Calculated properties

Nd6Ti8O25 in P-1 was studied in r2SCAN, where its atomic volume equals 12.6 Å³/atom.
Within PET-OMAD-S+D3(BJ) (machine-learned potential), wurtzite ZnO is found to have an atomic volume of 11.6 Å³/atom. Experiment gives it a volume of 11.90 Å³/atom (293 K, diffraction).
TaRuAl2 in I-4m2 was studied in PBE, where its atomic volume equals 15.4 Å³/atom.
TlAlSe3 in Cc was studied in HSEsol, where its atomic volume equals 27.7 Å³/atom.
Within PBE, TaW in Pnma is found to have an atomic volume of 17.0 Å³/atom.
zinc-blende SiGe was studied in PET-OMAD-S (machine-learned potential), where its atomic volume equals 21.2 Å³/atom.
Within r²SCAN+rVV10, CdSe in P6_3/mmc is found to have an atomic volume of 22.9 Å³/atom. In the lab, CdSe (P63mc) shows a volume of 28.05 Å³/atom (diffraction).
KNaBeI4 in Pnma was studied in r²SCAN+rVV10, where its atomic volume equals 37.8 Å³/atom.